Simulation summary

| Crystal | Space group | System | Method | Calculated energy band gap [eV] | observed |
|---|---|---|---|---|---|
| half-Heusler LuPdSb | - | - | HSE03 | 0.3 | - |
| KEuMn2O6 | P4/mmm | - | DFT-r2SCAN | 0.0 | - |
| ZnO (zinc(II) oxide) | - | +1% biaxial (0001) strain at constant perpendicular cell length | HSE06@PBE | 2.5 | unstrained ZnO (P63mc): band gap = 3.37 eV (powder, 10 K, photoluminescence) |
| LaBi3O4S2 | C2/m | - | DFT-HSE06 | 1.8 | - |
| TiSnS4 | - | sheet, +4.8% biaxial strain in its plane | HSEsol | 0.8 | - |
| BaCdBiAs | I4/mmm | - | r2SCAN+rVV10 | 0.0 | - |
| BaH2 (barium hydride) | Fm-3m | - | PBE0@PBE | 2.8 | - |
| RhVO4 | I41md | - | DFT-HSE06 | 1.3 | - |
| RuTcI4Cl2 | C2/m | - | HSE06+D3 | 1.3 | - |
| TaMoReB6 | P3m1 | no spin | DFT-r2SCAN | 0.0 | - |
| CaSnN2 | I-42d | - | DFT-HSE06 | 2.4 | CaSnN2 (R-3m): band gap = 2.3 eV (UV-vis diffuse reflectance) |
| wurtzite MgSe | P63mc | +2% biaxial strain in the (0001) plane | DFT-PBEsol | 2.3 | unstrained MgSe (zinc blende, F-43m): band gap = 4.05 eV (300 K) |
| WMoS2Se2 | P3m1 | uniaxially strained by +1% along [11-20] | HSE06@PBE | 1.2 | WMoS2Se2 (alloy, P63/mmc): optical gap = 1.74 eV (nanostructure, UV-Vis absorbance) |
| BaAl2Te4 | I422 | - | HSEsol | 2.2 | - |
| BaSrTi2O6 (BST50) | P4/mmm | - | DFT (LDA) | 1.8 | Ba0.5Sr0.5TiO3 (alloy, Pm-3m): optical gap = 3.05 eV (film, spin-coated at 5500 rpm on Si(100), annealed 850 C, reflectance Tauc plot) |
| beta-quartz germania | - | at 12 gigapascals | optB88-vdW | 3.2 | GeO2 (amorphous) at ambient pressure: optical gap = 5.6 eV (absorption edge, fused glass) |
| Sr4AgPSe2 | Cmmm | - | DFT-HSE06 | 1.5 | - |
| Li2PdCl4 | C2/m | - | HSEsol | 2.5 | - |
| Cs4Fe2O3Se2 | P-3m1 | - | r2SCAN+rVV10 | 2.4 | - |
| Li8SnO6 (octalithium stannate) | R-3 | - | DFT-HSE06 | 5.9 | - |
| CuSi2P3(11-20) surface | P3m1 | film 7.5 angstroms in thickness | DFT-PBE | 0.0 | - |
| SbO2(OH) | Cc | - | DFT-HSE06 | 3.2 | - |
| Ti2CSn MAX phase | P63/mmc | - | DFT (LDA) | 0.0 | - |
| RbSbP2S6 | P21 | - | r2SCAN+rVV10 | 2.7 | - |
| FrAs4O6Cl | P6/mmm | - | DD-r2SCANH with spin-orbit coupling | 6.0 | - |
| 2H-tungsten telluride | P63/mmc | 2D sheet, number of layers: 2 | HSE06@PBE | 1.4 | WTe2 (1T', 6-layer polytype): band gap = 0.06 eV (quantum spin Hall monolayer on bilayer graphene/6H-SiC, scanning tunneling spectroscopy) |
| Sn2SSe3 | P3m1 | at 3 GPa | r2SCAN+rVV10 | 0.5 | - |
| ThNCl (thorium nitride chloride) | P4/nmm | - | DD-r2SCANH with spin-orbit coupling | 4.1 | band gap = 3.79 eV (UV-vis diffuse reflectance) |
| black arsenic | - | - | PBEsol+D3(BJ) | 0.0 | band gap = 0.29 eV (quoted from a scanning tunnelling study) |
| H2CdO2 | P-3m1 | +2% isotropic strain within the (0001) plane | HSE06@PBE | 3.1 | H2CdO2 (P-3m1): band gap = 4.45 eV (nanostructure, 40 nm, optical absorption) |
| YCoTe | F-43m | - | DFT-HSE06 | 1.3 | - |
| PbCu2SiS4 | P3121 | - | DFT-HSE06 | 2.3 | PbCu2SiS4 (α, trigonal): band gap = 1.69 eV |